Simulation summary

With r2SCAN, we obtain for Pr3Al4Si6 (P-3m1) a S_vib at 50 K of 26 J/(mol K), a S_vib at 100 K of 99 J/(mol K), a S_vib at 200 K of 242 J/(mol K), a S_vib at 298 K of 351 J/(mol K), a S_vib at 600 K of 563 J/(mol K) and a S_vib at 1000 K of 725 J/(mol K).
Calculations on Co2CuIn2 (No. 139) (+1.2% uniaxial deformation along [100]) with PBEsol+DMFT yield an electronic specific heat coefficient of 88.10 mJ/(mol K²).
With r2SCAN, we obtain for Zr2S (P63/mmc) a S(298.15 K) of 87.84 J/(mol K).
In experiments on CCaO3 (R-3c), the heat capacity is 82 J/(mol K) (298 K). With r2SCAN, harmonic, at constant volume, we obtain for CCaO3 (No. 15) a molar heat capacity at constant volume at 298 K (harmonic, r²SCAN) of 78.5 J/(mol K).
Measurements on MgH2 (P42/mnm) find a heat capacity of 35.4 J/(mol K) (single crystal, 298 K). Calculations on α-MgH2 (P42/mnm) with PET-OMAD-S (machine-learned potential) yield a minimum optical phonon frequency ω_min at the Γ point (imaginary modes negative) of 176.8 cm-1, an orientation-averaged linear thermal expansion coefficient αL(300 K) of 7.066 10⁻⁶/K, an α⊥c(300 K) of 5.197 10⁻⁶/K, a linear thermal expansion coefficient parallel to the c axis at 300 K of 10.80 10⁻⁶/K, a mean Gruneisen parameter ⟨γ⟩ (300 K) of 0.559 and an isobaric heat capacity at 300 K of 36.00 J/(mol K).
In experiments on AlNbO4 (C2/m), the heat capacity is 98.88 J/(mol K) (polycrystal, 273 K, DSC). Calculations on AlNbO4 (No. 13) with PET-OMAD-S (machine-learned potential) yield a minimum optical phonon frequency ω_min at the Γ point (imaginary modes negative) of 149.0 cm-1, an orientation-averaged linear thermal expansion coefficient αL(300 K) of 5.447 10⁻⁶/K, a mean Gruneisen parameter ⟨γ⟩ (300 K) of 1.089, an isobaric heat capacity at 300 K of 107.40 J/(mol K) and a S(298.15 K) of 88.14 J/(mol K).
Calculations on Al3CoIrNiZr3 (No. 174) with PBEsol+DMFT yield an electronic specific heat coefficient of 11.646 mJ/(mol K²).
Calculations on La0.5Hf0.28Nb0.22O1.86 glass with r2SCAN+rVV10 (remark: a learned potential made the glass) yield a vibrational entropy S_vib at 300 K of 2.75 k_B per atom and a ZPVE of 60.4 meV atom⁻¹.
Calculations on Bi2GeO5 (No. 36) with r2SCAN yield a CV,m at 50 K of 42.4 J/(mol K), a CV,m at 100 K of 83.2 J/(mol K), a CV,m at 200 K of 133.6 J/(mol K), a CV,m at 298 K of 159.2 J/(mol K), a CV,m at 600 K of 186.4 J/(mol K) and a CV,m at 1000 K of 194.4 J/(mol K).
With r2SCAN, we obtain for Al2Ca3Pd6 (No. 229) a hull distance of 11 meV atom⁻¹, a cohesive energy (E_coh) of 4.26 eV per atom, an electronic DOS g(EF) of 0.39 per eV per atom, an unenhanced Sommerfeld coefficient γ of 10.1 mJ/(mol K²) and a mass density of 6.28 g/cm³.
With PBEsol+DMFT, we obtain for HfZrMo3Cr (R3m) an electronic specific heat coefficient of 8.856 mJ/(mol K²).
With PBEsol+DMFT, we obtain for GaN2NiZr4 (No. 187) (-0.75% isotropic strain within the (0001) plane) an electronic specific heat coefficient of 17.744 mJ/(mol K²).
Calculations on Ba2Sb (I4/mmm) with r2SCAN+rVV10 yield a CV,m at 50 K of 53.7 J/(mol K), a CV,m at 100 K of 68.4 J/(mol K), a CV,m at 200 K of 73.2 J/(mol K), a CV,m at 298 K of 74.1 J/(mol K), a CV,m at 600 K of 74.7 J/(mol K) and a CV,m at 1000 K of 74.7 J/(mol K).
With r2SCAN, we obtain for Co12Fe5Y2 (No. 166) a hull distance of 85 meV atom⁻¹, a cohesive energy (E_coh) of 4.73 eV per atom, an electronic DOS g(EF) of 0.80 per eV per atom, an unenhanced Sommerfeld coefficient γ of 35.9 mJ/(mol K²) and a mass density of 7.86 g/cm³.
With r2SCAN, we obtain for Ag2F5 (C2/m) a CV,m at 50 K of 43.4 J/(mol K), a CV,m at 100 K of 87.5 J/(mol K), a CV,m at 200 K of 133.0 J/(mol K), a CV,m at 298 K of 151.2 J/(mol K), a CV,m at 600 K of 168.0 J/(mol K) and a CV,m at 1000 K of 172.2 J/(mol K).
With r2SCAN, we obtain for PrNi2In (Pmma) a hull distance of 0.0 meV atom⁻¹, an electronic DOS g(EF) of 0.55 per eV per atom, an unenhanced Sommerfeld coefficient γ of 5.20 mJ/(mol K²) and a mass density of 8.19 g/cm³.